Calculated properties

an estimate of Ce³⁺'s light (PBEsol ΔSCF and a learned potential's force constants) run on Rb2GdScO4 [P-31m], site: Gd1 finished: estimated Stokes shift of the Ce³⁺ emission = 0.22 eV, estimated bandwidth of each component of the Ce³⁺ emission doublet at 300 K = 205 meV
r2SCAN+rVV10 run on La2O2Se(0001) (P-3m1) covered by Ba3P2O8(0001) (R-3m) finished: work of separation = 0.44 J m⁻², smallest cross-interface atomic separation = 2.55 Å, dipole-induced potential shift at the interface = -2.07 eV
r2SCAN run on Sc3TaAl8 [R3m] finished: real part of the dielectric function at 633 nm = 0.73, imaginary part of the dielectric function at 633 nm = 33
PET-OMat-S+D3(BJ) (machine-learned potential) run on CuIn3P2Te2 [P-4m2] finished: lowest ω_opt(Γ) (< 0 if imaginary) = 37.78 cm⁻¹
r2SCAN+U run on MnAlW2O8 [Pc] finished: Mn-site μ_spin magnitude (incl. SOC) = 4.05 μB
r2SCAN+rVV10 run on Ba2ZnP2 [Cmc21] finished: cell volume per atom = 30 Å^3/atom
r2SCAN+rVV10 run on Cu2Sb-type MnAlGe [P4/nmm], Ru substituting for Mn, 1 in 8 finished: density of states within about 0.4 eV of the Fermi energy = 0.388 states/eV per atom, spin polarisation near the Fermi level = 11.97 %, net spin magnetisation per cell = 17.36 μB, maximum local spin moment = 2.783 μB
PBEsol run on Y6Pd2Li3Ag [I4mm] finished: density of states within about 0.4 eV of the Fermi energy = 0.906 states/eV per atom, shear modulus (VRH average) = 24.82 GPa, E_Hill = 64.19 GPa, maximum zone-centre phonon frequency ω_max of the modelled cell = 339.2 cm⁻¹, energy of mixing ΔE_mix (reference states: Y3PdAg2 and Y3PdLi2, both in space group P4/mmm) = -12.21 meV per atom, Poisson's ratio (Hill) = 0.293
PBEsol run on MgZr4Zn [P4/mmm] (remark: without LO-TO splitting) finished: highest-frequency Γ mode without LO–TO splitting = 225 cm⁻¹
r2SCAN run on Cs3Ca2F7 [I4/mmm] finished: Pugh ratio (K/G) = 2.15, longitudinal acoustic velocity = 4.07 km/s, transverse acoustic velocity = 2.18 km/s, average sound velocity = 2.44 km/s, Debye temperature = 266 K, κL,min = 0.63 W/mK
r2SCAN run on La2MgPd4Al3 [P-4m2] finished: colour parameter L* = 82, CIELAB red-green coordinate a* = -2, b* = 14, chroma in the CIE L*a*b* colour space = 14
r2SCAN run on CeZrN2Te [P21/m] finished: energy spacing of the two uppermost valence bands = 0.55 eV
r2SCAN run on Zn3WN4 [Pmn21] finished: magnetic moment = 0.0 μ_B/atom
r2SCAN with HSE06 band edges run on V2C on Si(111) (remark: this method failed its lab check) finished: Ec − EF at the interface = 0.42 eV, EF − Ev at the interface = 0.70 eV
r2SCAN+rVV10 run on Sb3SeBr7 [P3m1] finished: mh* (ab plane) = 2.0 m₀, effective mass of holes in the c direction = 8.4 m₀
r2SCAN run on La5CoIn [P4/mmm] finished: formation energy = -0.2 eV per atom
r2SCAN run on TlSmW2O8 [C2/c] finished: mean onsite force constant of the thallium atoms = 36 N/m, mean onsite force constant of the samarium atoms = 202 N/m, mean onsite force constant of the tungsten atoms = 802 N/m, mean onsite force constant of the oxygen atoms = 251 N/m
r2SCAN + spin-orbit coupling run on Sr5(AsO4)3F [P63/m] finished: VB spin splitting = 0.00 meV, valence-band spin-splitting constant = 0.00 eV Å, spin-splitting energy ΔE (CB) = 0.00 meV, spin-splitting strength α in the conduction band = 0.00 eV Å
r2SCAN+rVV10 run on C13H11ClF2N2O3 [P-1] finished: electron occupation of the 2p subshell per nitrogen atom = 3.6, centroid of the occupied N 2p PDOS (E_VBM = 0) = -3.72 eV, electron occupation of the 3p subshell per chlorine atom = 5.0, centroid of the occupied Cl 3p PDOS (E_VBM = 0) = -3.20 eV, electron occupation of the 2p subshell per fluorine atom = 5.2, centroid of the occupied F 2p PDOS (E_VBM = 0) = -5.86 eV
r2SCANh run on In2GeSe [I-42d] finished: magnetic moment = 0.0 μ_B/atom
r2SCAN run on Y6Ag2Zn [Immm] finished: Fermi-level density of states = 0.94 per eV per atom
HSE06 run on SrAu2F12 [P-4m2], (001) surface, ending in F over AuF4, from the bulk band edges finished: surface ionization potential (IP) = 11.4 eV
r2SCAN+rVV10 run on BaZnCl4 [Pnna], at 300 K finished: single-grain lattice thermal conductivity κl (a axis, 100 nm grain) = 0.64 W/mK, grain-interior phonon thermal conductivity parallel to b at 100 nm grain size = 0.56 W/mK, c-axis κph within one 100 nm crystallite = 0.43 W/mK
r2SCAN+rVV10 run on amorphous Si17C62H21 (2.788 g/cm3) (remark: a learned potential made the glass; the glass is under strong stress) finished: Cahill-Pohl minimum thermal conductivity at 300 K = 1.9 W/mK, Cahill-Pohl minimum thermal conductivity at high temperature = 3.7 W/mK, P-wave velocity VP = 11.7 km/s, shear wave velocity = 6.71 km/s
r2SCAN run on Bi2AlSe2BrCl4 [P-1] finished: r2SCAN band gap before spin-orbit correction = 1.49 eV
HSE06 run on ordered Ga0.25Al0.75N [P-43m], +0.75% biaxial strain in the (111) plane finished: computed electronic band gap = 4.6 eV [experimental value: Ga0.25Al0.75N (alloy, wurtzite, P63mc): band gap 5.25 eV (film, 300 K, deep-UV photoluminescence)]
r2SCAN run on Sr2InRuO6 [P21/c] finished: vib. free energy (50 K) = 57 meV per atom, vib. free energy (100 K) = 55 meV per atom, vib. free energy (200 K) = 44 meV per atom, vib. free energy (298 K) = 24 meV per atom, vib. free energy (600 K) = -74 meV per atom, vib. free energy (1000 K) = -260 meV per atom
r2SCAN+rVV10 run on Pb4HgSe5 [I4/mmm] finished: ωp = 0.73 eV, root-mean-square Fermi velocity = 3.94 ×10⁵ m/s, ρλ = 396 ×10⁻¹⁶ Ω m², smallest intraband plasma frequency = 0.64 eV, largest principal plasma frequency = 0.88 eV, resistivity–mean free path product along the best axis = 326 ×10⁻¹⁶ Ω m²
r2SCAN run on SrNiSn [C2/m] finished: second-order elastic constant C46 = 6.7 GPa
r2SCAN and HSE06 run on AlCr5Se8 [F-43m] finished: k²_max (thickness-shear mode) = 0.1 %, largest effective transverse piezoelectric coefficient of a clamped film = 0.08 C/m², energy-harvesting figure of merit FOM_max = 0.05 GPa
r2SCAN+U run on Ru-1212 (RuGd-1212) [P4/mbm] finished: Fermi-level density of states = 0.056 per eV per atom
r2SCAN+rVV10 run on Sr2ZnAsP [Cmc21] finished: energy above hull (E_hull) = 9 meV per atom, cohesive energy per atom = 3.57 eV per atom, density ρ = 4.46 g cm⁻³